With DFT (PBE), we obtain for Ge2TeS (R3m) a density of 5.15 g/cc, a ΔE vs. competing phases of 55 meV atom⁻¹ and a cohesive energy (E_coh) of 3.36 eV/atom.

With DFT (PBE), we obtain for half-Heusler BiNiZr an E_form of -0.3 eV/atom.

Calculations on B2NP (P-4m2) with PET-OMAD-S (machine-learned potential) yield a cell volume per atom of 9 Å^3/atom.

With r2SCAN meta-GGA, we obtain for GaCuSi2P4 (I-42m) a density of 3.54 g/cc and a cohesive energy (E_coh) of 4.03 eV/atom.

With PBE+D3(BJ), we obtain for Se (P3121) a cell length a of 4.061 Å, a c-axis length of 5.133 Å, a density of 5.366 g/cc and an average nearest-neighbor distance ⟨d_NN⟩ of 2.444 Å. Measurements on it find a = 4.366, c = 4.954 Å (γ, A8, 298 K) and a density of 4.8 g/cm³ (grey, 298 K).

Calculations on Zn2STe (P3m1) with PBE0@PBE yield a calculated energy gap of 1.8 eV. When ZnS0.5Te0.5 (alloy) is measured, the band gap is 2.36 eV.

With r2SCAN meta-GGA, we obtain for cubic niobium carbide an E_form of -0.6 eV/atom. In experiments on it, the formation enthalpy is -139.8 kJ/mol, or -0.7245 eV/atom (fcc, 298 K).

With r2SCAN+rVV10, harmonic, we obtain for InPS4 (I-4) a min. optical phonon freq. at Γ (DFT-r2SCAN, neg. if imag.) of 88 cm⁻¹, a max. phonon frequency at q = 0 (r2SCAN, without NAC) of 550 cm⁻¹, a r2SCAN minimum phonon frequency ω_min over cell-doubling modes (< 0 if imaginary) of 42 cm⁻¹, a phonon ω_min (r2SCAN, negative if imaginary, else 0) of 0 cm⁻¹, a highest phonon frequency calculated with r2SCAN of 583 cm⁻¹ and a first moment of the normalized r2SCAN phonon density of states of 255 cm⁻¹.

Calculations on a two-dimensional (2D) nanosheet of GaInSe2 (R3m) (1 monolayer) with PBE+D3(BJ) yield a cleavage energy of 0.3 J m-2.

With r2SCAN meta-GGA, we obtain for Hg4CuMg6 (Ibam) an E_form of -0.1 eV/atom.

With r2SCAN+rVV10, we obtain for CsAuCl3 (I-42m) (no spin) a cell volume per atom of 36 Å^3/atom. When CsAuCl3 (Fm-3m) is measured, the volume is 28.61 Å³/atom (diffraction).

Calculations on the (10-10) surface of WN (P63mc) (7.5 Å film) with r2SCAN meta-GGA yield a specific surface energy of 1.4 J m-2.